H₂FePO₅ (space group C2/c) by PBEsol+SOC (remark: not the ground state) → maximum local spin moment 4.038 Bohr magnetons, maximum on-site orbital magnetic moment (absolute value) 0.020 Bohr magnetons
TmBi2O4Br (space group P4/mmm), +1.5% biaxial strain in the (001) plane by PBEsol+U → maximum local spin moment 1.953 Bohr magnetons, average in-plane normal stress (+ tensile, − compressive) 3.453 GPa
La₂Fe₂O₃S₂ (space group I4/mmm), ferromagnetic by HSE06 → maximum local spin moment 3.567 Bohr magnetons [experiment: La2Fe2O3S2 (anti-Sr2MnO2Mn2Sb2 type, tetragonal, I4/mmm): ordered moment 3.3 μB (for Fe, 1.8 K, neutron powder diffraction)]